Simulation summary

With r2SCAN meta-GGA, we obtain for Al3 Lu1 Ni2 in P6/mmm, #191 a field gradient Vzz (Ni) of -1.09 ×10²¹ V/m², a field gradient's asymmetry (Ni) of 0.61, a quadrupole coupling size (Ni) of 4.28 MHz and a highest NQR line (Ni) of 2.27 MHz.

With r2SCAN meta-GGA, we obtain for Hg2 Y1(0001) in P6/mmm, #191 (top layer Y, then 2 Hg and, on the other side, top layer 2 Hg, then Y) a mean surface energy of 1.01 J/m² and a mean tensile surface stress averaged over directions of -0.1 N/m.

With r²SCAN+rVV10, we obtain for Ga1 In1 S1 Te3 Zn1 in P1, #1 a bulk over shear modulus of 1.79, a longitudinal sound speed of 3.43 km/s, a transverse sound speed of 1.94 km/s, a mean sound speed of 2.16 km/s, a Debye temperature of 208 K and a minimum lattice thermal conductivity of 0.43 W/(m K).

Calculations on Cu3 O1 P1 Se3 in Cm, #8 with DFT (PBEsol) (remark: doubtful: the gap is so narrow that the bands may be inverted) yield a hole mass (harmonic mean over directions) of 0.556 m_e.

Calculations on cubic SiGe(110)/orthorhombic BaTiO3(010) with r²SCAN+rVV10 with HSE06 band edges yield a valence offset (film less substrate) of 3.32 eV and a conduction offset (film less substrate) of 0.82 eV.

Calculations on C18H24N10O12Zn in P-1, #2 with r²SCAN+rVV10 yield a volume of 8.9 Å³/atom.

Calculations on Ge1 Ir3 Sr2 in R-3m, #166 with DFT (PBEsol) yield a formation energy of -0.35 eV/atom.

Calculations on RbCmP4O12 in C2/c, #15 with r2SCAN meta-GGA yield an energy above hull of 5 meV/atom, a cohesive energy of 5.52 eV/atom, a density of 4.30 g/cm³, a net moment of 7 μB per formula unit and a formation energy with spin-orbit coupling of -2.617 eV/atom.

Calculations on Ga2 Nb1 Zn1 in I-4m2, #119 with r2SCAN meta-GGA yield an elastic constant (C11) of 223 GPa, an elastic constant (C12) of 146 GPa, an elastic constant (C13) of 56.7 GPa, an elastic constant (C33) of 239 GPa, an elastic constant (C44) of 87.1 GPa and an elastic constant (C66) of 157 GPa.

Calculations on InPuF6 in Fm-3m with r2SCAN meta-GGA yield a nearest neighbours (In–F) of 2.08 Å and a nearest neighbours (Pu–F) of 2.29 Å.

Calculations on free carriers (electrons) in S3 Sn2 in P21/m, #11 with HSE06 + spin-orbit coupling yield a highest power factor over relaxation time (300 K) of 12 ×10¹⁰ W/(m K² s), a highest power factor over relaxation time (600 K) of 39 ×10¹⁰ W/(m K² s) and a highest power factor over relaxation time (900 K) of 65 ×10¹⁰ W/(m K² s).

With the study of a defect (r²SCAN, along one configuration coordinate), we obtain for Ge replacing Se (GeSe) in monoclinic Ga2Se3 a width of the defect's emission band at half its height, at 300 K of 0.38 eV and a defect's Huang-Rhys factor of 30.4.

Calculations on H5 Li2 Pd2 in P4/mmm, #123 (spin-orbit: if heavy) with r²SCAN with the coupling to phonons yield a Sommerfeld coefficient γ in r2SCAN, with any correction for spin-orbit coupling of 3.38 mJ/(mol K²).

Calculations on Ba3 Mn2 S6 in I4/mmm, #139 with r2SCAN meta-GGA yield a bulk modulus of 52 GPa.

With HSE06, on the structure from r²SCAN+U, of the electrons alone, at long wavelengths, we obtain for Cu2 Ni1 O5 Si1 in C2/m, #12 a refractive index of 1.904 and a birefringence of 0.087.

Calculations on Ba2 O6 Pd1 Te1 in C2/m, #12 with r²SCAN shifted to the HSE06 gap yield a refractive index at long wavelengths of 2.08, an electronic permittivity of 4.32, a refractive index at 589 nm of 2.17, a birefringence at long wavelengths of 0.062, a birefringence at 589 nm of 0.072 and an onset of direct absorption at 1 per μm of 2.62 eV.

With r2SCAN meta-GGA, we obtain for Ag2 Au1 Pd6 in Fmmm, #69 a mean Bader charge (Pd) of -0.03 e, a mean Bader charge (Ag) of 0.18 e and a mean Bader charge (Au) of -0.19 e.

With DFT (PBEsol), we obtain for Ag1 Au2 Rb1 Se2 in C2/m, #12 a lowest optical phonon at the zone centre (negative if imaginary) of 39.69 cm⁻¹, a mean electronic relative permittivity of 6.729 and a long-wavelength refractive index (mean over directions) of 2.594.

With r²SCAN+rVV10, we obtain for a-Si–B–C (35 at.% Si, 30 at.% B and 35 at.% C, 2.308 g/cm3) (remark: a learned potential made the glass; this method failed its lab check; its conductivities tend to be low) a Allen-Feldman thermal conductivity at 300 K of 1.02 W/(m K) and a thermal diffusivity at 300 K of 0.522 mm²/s.

Calculations on interstitial O in amorphous SrTiO3 with HSE06 hybrid DFT (remark: this method missed its lab check; a learned potential made the glass; only 3 of 6 sites gave a value; often inside a band) yield a standard deviation over sites of the vertical level above valence band (charge 0 to +1) of 0.06 eV.

With HSE06 hybrid DFT, we obtain for Au1 Cs1 Hg1 Se1 Te1 in Pmma, #51 (superlattice with a 2 + 2 repeat) a mean distance from Se to its 3 nearest neighbours of 2.633 Å.

Calculations on Al1 C1 Co2 Fe1 in P4/mmm, #123 with DFT (PBEsol) yield a net magnetic moment of 0.19 μB/atom.

With r²SCAN+rVV10, we obtain for Ho1 K1 S2 in R-3m, #166 an electrons per atom (filled shells, K 3p) of 6.0, a band centre from the valence band top (filled shells, K 3p) of -12.77 eV, an electrons per atom (filled shells, Ho 5d) of 1.8, an electrons per atom (filled shells, S 3p) of 4.9 and a band centre from the valence band top (filled shells, S 3p) of -1.51 eV.

Calculations on Ga3AlN4 in P-43m (+1.6% uniaxial strain along [001]) with HSE06 hybrid DFT yield a computed smallest direct gap of 3.567 eV. As measured, Ga3AlN4 (alloy, P63mc) has a band gap of 3.95 eV (film, 106 nm, 300 K, spectroscopic ellipsometry).

With PBEsol+DMFT, we obtain for Mn1 Ni2 O9 Sr3 in P-3m1, #164 a largest lasting moment of a d shell in the paramagnet of 2.902 μB and a largest instantaneous moment of a d shell of 3.143 μB.

With r2SCAN meta-GGA, we obtain for Gd2 Mg1 O6 Si1 in P21/c, #14 (temperature: 300) (remark: without scattering by spins) a lattice thermal conductivity in its best direction at 300 K by the Boltzmann equation in r2SCAN of 8.77 W/(m K), a mean lattice thermal conductivity with one isotope of each element at 300 K by the Boltzmann equation in r2SCAN of 8.01 W/(m K), a lattice thermal conductivity along a at 300 K by the Boltzmann equation in r2SCAN of 8.77 W/(m K), a lattice thermal conductivity along b at 300 K by the Boltzmann equation in r2SCAN of 6.71 W/(m K) and a lattice thermal conductivity along c at 300 K by the Boltzmann equation in r2SCAN of 8.34 W/(m K).

Calculations on Ba1 Ga2 O4 in P21/m, #11 with r2SCAN meta-GGA yield a volume of 13.1 Å³/atom.

With r2SCAN meta-GGA, we obtain for NdCo2B2 in P21/c a width of hyperbolic range of 0.00 eV and a mean interband ε2 from 800 to 2500 nm of 35.

With r2SCAN meta-GGA, we obtain for Ca10 O26 P6 in P-3, #147 a mean Bader charge (Ca) of 1.65 e, a mean Bader charge (P) of 3.87 e and a mean Bader charge (O) of -1.53 e.

Calculations on Al1 La4 in C2/m, #12 with r2SCAN meta-GGA yield a log moment slope with log volume of 3.23 and a hydrostatic bulk modulus of 27.0 GPa.

Calculations on C1 F1 K1 O3 Zn1 in P-6c2, #188 (at a temperature of 300 K) with r2SCAN meta-GGA yield a median speed (heat carriers) of 2.4 km/s.

Calculations on Mo2 Pt5 Rh2(100) in C2/m, #12 (16.5 Å thin film) with r2SCAN meta-GGA yield a work function of 5.02 eV.